crystal	symmetry	case	method	remark	formation energy [eV per atom]	experiment
Co1 Ga1 La2 Sb1	P4/mmm, no. 123	-	mBEEF	doubtful: it includes the strain energy of another functional's geometry	-0.8	-
In1 Mo2 N1	P63/mmc, no. 194	-	r2SCAN meta-GGA	-	-0.1	-
C6H6S6	P21/c, no. 14	-	r2SCAN+rVV10	-	0.1	-
As1 B1 Mg4 Se4	P3m1, no. 156	-	r2SCAN+rVV10	-	-1.1	-
Cd3AlGa2Bi3Te3	Cm	-	r2SCAN+SOC	doubtful: it includes the strain energy of another functional's geometry	-0.3	-
Dy1 Mo6 Se8	R-3, no. 148	-	r2SCAN meta-GGA	-	-0.8	-
Ag1 Lu1 Se3 Sr1	Cmcm, no. 63	-	r2SCAN meta-GGA	-	-1.7	-
In1 Te1	P-6m2, no. 187	-	r2SCAN+rVV10	-	-0.4	In1 Te1 (I4/mcm): formation enthalpy -71.2 kJ/mol (298.15 K, direct synthesis in a calorimetric bomb)
Pt1 Se7 V2	C2/m, no. 12	-	r2SCAN+rVV10	-	-0.6	-
F6 Na2 Ti1	P-31m, no. 162	-	RPA@r2SCAN	-	-3.3	-
Zn3TlInSe6	R3	-	r2SCAN meta-GGA	-	-0.7	-
Ca1 Cl6 Rb1 Ti1	C2/c, no. 15	-	r2SCAN+U+rVV10	-	-2.3	-
Au1 Mg1 Zn1 Zr1	F-43m, no. 216	-	PET-OMat-S (machine-learned potential)	-	-0.5	-
Ni4Al3Ge	Im-3m	-	r2SCAN meta-GGA	-	-0.5	-
Al1 P1 Se1 Zn1	R3m, no. 160	no spin	HSEsol	-	-0.8	-
Fe2 Ni7	P-62m, no. 189	-	optPBE-vdW	doubtful: it includes the strain energy of another functional's geometry	0.0	-
Al4 Ba1 Ir1 Si2	P4/mmm, no. 123	-	r2SCAN meta-GGA	-	-0.6	-
Ga4 La1 Mg1	P6/mmm, no. 191	-	r2SCAN meta-GGA	-	-0.5	-
Cd3 Se4 Sn1	Pm-3m, no. 221	-	HSE06 hybrid DFT	doubtful: it includes the strain energy of another functional's geometry	-0.5	-
O2 Te1	P212121, no. 19	-	r2SCAN+rVV10	-	-1.1	O2 Te1 (P43212): formation enthalpy -322.7 kJ/mol (298.15 K)
F6 Hg1 La1 Na1	P3, no. 143	-	r2SCAN meta-GGA	-	-3.2	-
Ca1 Ga1 Mg2	Cmcm, no. 63	-	r2SCAN meta-GGA	-	-0.3	-
Be1 Cd4 Te5	Imm2, no. 44	-	PET-MAD-S 1.6 (machine-learned potential)	-	-0.5	-
Ba4 I6 O1	P63mc, no. 186	-	r2SCAN+rVV10	-	-2.3	-
Rh1 Sc6 Te2	P-62m, no. 189	-	r2SCAN+rVV10	-	-0.9	-
Hg2 S1 Se1 Te2 Zn2	Fmm2, no. 42	-	MS2	doubtful: it includes the strain energy of another functional's geometry	-0.3	-
Ca2 Mn1 Nb2 Ni1 O12 Sr2	Cc, no. 9	-	r2SCAN meta-GGA	-	-2.9	-
As3 La1 Zn3	P63/m, no. 176	-	r2SCAN+rVV10	-	-0.7	-
Al8 Fe4 Zr1	I4/mmm, no. 139	-	r2SCAN meta-GGA	-	-0.4	-
Au2 Pd3 Sc4	C2/m, no. 12	-	r2SCAN meta-GGA	-	-0.8	-
AcHg2F8	I422	-	r2SCAN meta-GGA	-	-2.5	-
Al1 As1 Ga4 P4	I-4m2, no. 119	-	r2SCAN meta-GGA	-	-0.5	-